Computed values

Compound & Symmetry & System & Functional & Remark & Result & expt. \\
\hline
Sr3Ca3SnS8 & R-3m & - & DFT-LDA & doubtful: it includes the strain energy of another functional's geometry & energy of formation -1.93 eV/atom & - \\
AlAuCaGa2 & Imm2 & - & r²SCAN & - & mean Bader basin volume (Ca) 14.1 Å³; mean Bader basin volume (Au) 30.7 Å³; mean Bader basin volume (Ga) 21.3 Å³; mean Bader basin volume (Al) 10.8 Å³ & - \\
AlAsO4 & I-4 & - & r2SCAN+D4 & - & volume 15.8 Å³/atom & AlAsO4 (P3121): volume 13.61 Å³/atom (173 K, diffraction) \\
AsCNbTi & P-6m2 & - & r²SCAN & - & colour CIELAB (L*) 76; colour CIELAB (a*) 3; colour CIELAB (b*) 0.00; colour CIELAB (C*) 3 & - \\
Al2CTe & I-42d & cobalt interstitial (Co_{i}) & the study of a defect (r2SCAN, against HSE06's band edges) & - & defect's formation energy in mid-gap, under the growth that favours it 2.16 eV; interstitial's formation energy in mid-gap, from its element 1.47 eV & - \\
Mo(110) on Y2SiO5(001) (X2 oxyorthosilicate structure) & - & - & r2SCAN+rVV10 & this method failed a lab check: a work of adhesion's change between two substrates & work of separation 1.42 J/m²; work of adhesion (at most twice the metal's surface energy) 1.42 J/m²; contact angle 125 degrees & - \\
GeS2 & P42/nmc & ytterbium on the germanium site (Yb_{Ge}), in the growth that favours it most & r2SCAN+rVV10 with HSE06 band edges & further charges may be stable & formation energy with Fermi level in mid gap 2.05 eV & - \\
α-cristobalite O2Si & P41212 & +4.5% shear strain between [001] and [110] & rSCAN & - & hole mass (harmonic mean over directions) 1.885 m_e; energy relative to the unstrained cell 6.904 meV/atom; shear stress 3.428 GPa & - \\